Computed values

At the r2SCAN level, CaLa2ZrO6 [No. 146] shows a rms displacement along one axis at 298 K (Ca) of 0.074 Å, a rms displacement along one axis at 298 K (La) of 0.078 Å, a rms displacement along one axis at 298 K (Zr) of 0.065 Å and a rms displacement along one axis at 298 K (O) of 0.092 Å.
At the r2SCAN level, Cs2PbCl2I2 [No. 139] (remark: doubtful: two programs disagree under PBEsol) shows a static permittivity of 10.
According to SG4, MoPtNi4 [F-43m] has a density of states within about 0.4 eV of the Fermi level of 0.998 states/eV per atom.
At the r2SCAN+rVV10 with HSE06 band edges level, R3m NiS(11-20) on P21/m HfS3(001), fit 2 (remark: this method failed a lab check: a barrier's change between two metals on one substrate) shows an electron barrier of 0.528 eV and a hole barrier of 1.41 eV.
At the r2SCAN level, Na3Cu2US6 [No. 12] shows a magnetisation of 0.042 T and a spin polarisation at Fermi level of -20 %.
According to PET-OMat-S (machine-learned potential), HfVRuNi [No. 99] has a volume of 15 Å³ per atom.
According to r2SCAN, VW4Cr3 [No. 123] has a states at Fermi level with spin-orbit coupling of 0.56 per eV per atom and a cohesive energy with spin-orbit coupling of 5.60 eV/atom.
At the r2SCANh level, HgTe [F-43m] shows an energy of formation of -0.2 eV per atom. As measured, it has a formation enthalpy of -32.2 kJ/mol (cubic, 298 K).
At the a hybrid's calculation of manganese's light (HSE06 ΔSCF on r2SCAN+U's structure, scaled to measurement) level, BaCa2Si3O9 [No. 2] shows an energy of Mn²⁺'s emission of 2.183 eV.
According to r2SCAN, Ba2Pt4ZnSb3 [P-4m2] has an energy of formation of -0.9 eV per atom.
At the optB88-vdW level, NbV2Sn6 [No. 21] shows a density of states within about 0.2 eV of the Fermi level of 0.665 states/eV per atom, a spin polarisation near the Fermi level of 32.64 % and a largest spin moment on one atom of 0.831 μB.
At the HSE06+D3(BJ) level, BiIn3S2Te4 [No. 160] shows an energy of formation of -0.4 eV per atom.